## B2H2In2K2O18P4 (P-1, #2)
r²SCAN results
C45: -3.9 GPa
C46: -7.3 GPa
C56: -6.4 GPa

## 2H-CuFeO2 (P63/mmc, #194)
r2SCAN+U results
heat capacity per unit mass at 300 K: 0.527 kJ/(kg K)

## orthorhombic Sb2Se3
HSE06 + spin-orbit coupling results
S (undoped, 900 K): -381 μV/K

## RbNaGa2Br8 (R-3)
r2SCAN+rVV10 results
electron effective mass for density of states calculations: 0.48 m_0
conduction-band effective DOS at 300 K: 8.3e+18 cm^-3
ΔE to next CB: 0.51 eV
hole eff. mass: 8.0 m_0
mh* (DOS): 14 m_0
effective density of states in the valence band at 300 K: 1.2e+21 cm^-3

## beta-CdP2
r²SCAN results
ν of the strongest IR band: 180 cm^-1
maximum IR mode intensity: 79.5 km/mol
total IR intensity: 311 km/mol
highest polar LO phonon frequency: 468 cm^-1

## GeLa2Zn7 (P-4m2, #115)
r²SCAN results
reflectance at 450 nm: 57 %
reflectance at 550 nm: 57 %
reflectance at 633 nm: 58 %
reflectance at 650 nm: 58 %

## C20H20N4O18Tb2 (P-1, #2)
r2SCAN+rVV10 results
mh at 9° to [001]: 8.5 m_0
valence-band hole effective mass at an angle of 12° to the reciprocal axis a*: 27 m_0

## AlCu2GeS4 (I-42m, #121)
r²SCAN results
density of states at the Fermi energy: 0.32 per eV per atom

## KO7P2Y (Cmcm, #63)
r²SCAN results
remark: elastically unstable
density: 3.10 g/cc

## Cs2Te (Pnma, #62)
G0W0 with spin-orbit coupling results
calculated band gap: 3.41 eV
lab value: band gap = 3.3 eV

## F6K2NiTl (R-3, #148)
r2SCAN+U results
abs(m_spin) on Ni (SOC): 1.71 Bohr magnetons

## F7NaSc2 (Cmmm, #65)
r²SCAN results
formation energy per atom: -3.98 eV/atom

## K2N4O12Pd (P21/c, #14)
r2SCAN + spin-orbit coupling results
Eg (r2SCAN+SOC): 2.41 eV

## AsF6SnTl (P3, #143)
r2SCAN+rVV10 results
shortest As–F distance: 1.78 angstrom
shortest Sn–F distance: 2.09 angstrom
shortest Tl–F distance: 2.66 angstrom

## Ba2S3 (I41md, #109)
r2SCAN+rVV10 and r2SCAN results
ν of the strongest IR band: 134 cm^-1
maximum IR mode intensity: 306 km/mol
total IR intensity: 1271 km/mol
highest polar LO phonon frequency: 478 cm^-1

## Pd2Se2Te (P21/m, #11)
r²SCAN results
partial DOS of Pd 4d states at EF per eV and Pd atom: 0.42
partial DOS of Te 5s states at EF per eV and Te atom: 0.048
partial DOS of Te 5p states at EF per eV and Te atom: 0.35
partial DOS of Se 4p states at EF per eV and Se atom: 0.46

## AuPSr2 (R-3m, #166)
AM05 results
remark: doubtful: it includes the strain energy of another functional's geometry
formation energy per atom: -0.81 eV/atom

## CrHgIrO6 (C2, #5)
r²SCAN results
EFG tensor eigenvalue Vzz for Cr: -1.10 ×10²¹ V/m²
(Vxx − Vyy)/Vzz at the Cr site: 0.52
magnitude of the Cr quadrupole coupling constant: 3.97 MHz
highest zero-field quadrupole resonance frequency of the Cr nuclei: 2.07 MHz

## Ba5Mn4O21Y8 (I4/m, #87), Ba 3d photoelectron line, reference: barium, in space group 229
r²SCAN results
EB measured from E_VBM: 780.35 eV
core-level shift: -0.15 eV
ΔBE (initial-state contribution): -1.80 eV
screening contribution to ΔEB: 1.65 eV

## Ba5(BO3)3F (Pnma)
r2SCAN+D4 results
unit-cell edge length a: 7.600 angstrom
b lattice parameter: 14.773 angstrom
lattice constant c: 10.286 angstrom
lab value: a = 7.608, b = 14.83, c = 10.287 Å (orthorhombic, Sr5(BO3)3F type, Pnma setting, X-ray diffraction, on the paper's own axes)

## CMn2P2Sr2 (C2/m, #12)
PBEsol+DMFT results
largest local d moment surviving at long times in the paramagnet: 0.494 Bohr magnetons
largest instantaneous d-electron local moment: 1.986 Bohr magnetons
quasiparticle mass renormalization: 1.432

## PbTh (R-3m, #166)
GGA-PBEsol results
volume: 29.2 Å³ per atom
lab value: PbTh (I41/amd): volume = 29.15 Å³/atom (diffraction)

## Cu2HfRb2Se4 (C2/m, #12)
r2SCAN+rVV10 results
magnitude of the Cu quadrupole coupling constant: 7.36 MHz
highest zero-field quadrupole resonance frequency of the Cu nuclei: 4.10 MHz
EFG tensor eigenvalue Vzz for Hf: -9.94 ×10²¹ V/m²
(Vxx − Vyy)/Vzz at the Hf site: 0.33
magnitude of the Hf quadrupole coupling constant: 810 MHz
highest zero-field quadrupole resonance frequency of the Hf nuclei: 172 MHz

## CNTi2 (R-3m, #166)
r²SCAN results
square root of the per-axis mean-square displacement (MSD) of Ti at 298 K: 0.054 angstrom
square root of the per-axis mean-square displacement (MSD) of C at 298 K: 0.057 angstrom
square root of the per-axis mean-square displacement (MSD) of N at 298 K: 0.058 angstrom